Computed values

B3PW91 predicts that InAlSb2 (space group R3m) (-0.75% biaxial strain in the (0001) plane) has a computed energy band gap of 1.39 eV. r2SCAN predicts that SmPtGe (space group Pnma, no. 62) (remark: 4f levels left out) has a computed energy band gap of 0.00 eV. HSE06 gives CH2ClHgN5 (space group P21/c, no. 14) a computed energy band gap of 3.96 eV. HSE06 gives L12 Mn3Ge (space group Pm-3m) (+2% biaxial strain in the (001) plane) a computed energy band gap of 0.00 eV. As measured, unstrained Mn3Ge (phase not stated) has a band gap of 0 eV (a metal, no gap). M06-HF gives CdGa2SiO6 (space group P-3m1, no. 164) a computed energy band gap of 9.77 eV. r2SCAN predicts that La4GaGe2 (space group I-42d) has a computed energy band gap of 0.00 eV. HSE06+D3(BJ) gives Hg2AsI2 (space group P-1) (at 8 GPa) a computed energy band gap of 1.11 eV. HSE06 predicts that K2PbCl8 (space group C2/m, no. 12) has a computed energy band gap of 2.79 eV. HSE06 gives Mg2Co5P3 (space group Cmc21, no. 36) a computed energy band gap of 0.00 eV. r2SCAN+SOC predicts that Mn2Ga2Se5 (space group P-3m1) (remark: not the ground state) has a computed energy band gap of 0.00 eV. HSE06 gives RaRuTeO6 (space group P312) a computed energy band gap of 2.22 eV. HSE06 gives LiSr2ScB4O10 (space group P21/c, no. 14) a computed energy band gap of 6.76 eV. DD-RSH-CAM predicts that PbAg2GeO4 (space group I222, no. 23) (16 GPa) has a computed energy band gap of 2.44 eV. r2SCAN predicts that NaTcO4 (space group Cmcm) has a computed energy band gap of 3.89 eV. HSE06 predicts that GdAg2Si2 (space group I4/mmm, no. 139) has a computed energy band gap of 0.00 eV. revTPSS gives Zr6CuGa2 (space group P-62m, no. 189) a computed energy band gap of 0.00 eV. HSE06 predicts that ScCuSi (space group P63mc) has a computed energy band gap of 0.00 eV. SG4 gives ordered In0.25Al0.5Ga0.25Sb0.75As0.25 (space group Pm, no. 6) (biaxially strained by -1% in the (001) plane) a computed energy band gap of 0.00 eV. r2SCAN gives La8PdAu2 (space group C2/m, no. 12) a computed energy band gap of 0.00 eV. HISS gives the (11-20) surface plane of SrZnOTe (space group P63mc, no. 186) (t_film = 4.2 Å) a computed energy band gap of 3.93 eV. GW (G0W0@HSE06) predicts that alpha-lead(IV) oxide (space group Pbcn, no. 60) has a computed energy band gap of 0.37 eV. Measurements on PbO2 (β, P42/mnm) find an optical gap of 1.7 eV. r2SCAN gives CaV2TeO8 (space group C2/m, no. 12) a computed energy band gap of 1.87 eV. r2SCAN+U predicts that YMoF6 (space group R-3) has a computed energy band gap of 5.02 eV. r2SCAN+rVV10 predicts that C22H22I8N4S4 (space group P-1, no. 2) has a computed energy band gap of 1.65 eV. HSE06 predicts that Cs2KPd3F12 (space group C2, no. 5) has a computed energy band gap of 2.31 eV. DD-r2SCANH with spin-orbit coupling predicts that bismuth trioxide (Bi2O3) (space group P42, no. 77) has a computed energy band gap of 4.31 eV. As measured, Bi2O3 (β) has a band gap of 2.75 eV (powder, particles about 150 nm). evGW0@r2SCAN gives YAuSe2 (space group R-3m) a computed energy band gap of 2.80 eV. HSE06 gives ordered In0.5Ga0.5N (space group R3m, no. 160) (biaxially strained by -1% in the (0001) plane) a computed energy band gap of 1.27 eV. Measurements on In0.5Ga0.5N (alloy, wurtzite, P63mc) find a band gap of 1.75 eV (film, 295 K, optical absorption). HSE12 gives the (110) surface of Al2PSb (space group I-42d) (8.2 Å film) a computed energy band gap of 1.82 eV. HSE06 gives B1 lead sulphide a computed energy band gap of 0.87 eV. As measured, PbS (Fm-3m) has a band gap of 0.41 eV (bulk). HSE06 gives C10H13N2O7Re (space group P-1, no. 2) a computed energy band gap of 4.80 eV. r2SCAN predicts that Mg4AuGa (space group P4/mmm) has a computed energy band gap of 0.00 eV.